Values from experiment

Ni2SiO4 (Fd-3m, 56 atoms per cell, single crystal, 296 K, single-crystal X-ray diffraction at 23 C) by measurement -> unit cell volume 520 Å³
Na3MoO3F3 (R3, hexagonal axes, 30 atoms per cell, diffraction) by measurement -> unit cell volume 399 Å³